Calculated properties

| crystal | space group | method | remark | volume [Å³/atom] | experiment |
|---|---|---|---|---|---|
| L10 RhTi | - | GGA-PBE | - | 15.0 | volume = 14.60 Å³/atom (diffraction) |
| VBeRbO₄ | F4̄3m, #216 | PBE0 | - | 15.9 | - |
| BaLaNiRuO6 | I-4 | r²SCAN | - | 12.5 | - |
| CuAu-ordered GaInSb₂ | - | PET-OMAD-S (machine-learned potential) | - | 31.5 | - |
| TiHfH₄ | P4/mmm, #123 | PET-OMAD-S (machine-learned potential) | doubtful: it relaxed to a cell whose proportions differ from the given one's by over 8% | 7.8 | - |
| AcSbSe | P4/nmm, #129 | r²SCAN | - | 30.7 | - |
| BiPdRb | P2₁3, #198 | r2SCAN+rVV10 | - | 33.0 | - |
| SiNF | Pca2₁, #29 | r²SCAN | - | 12.0 | - |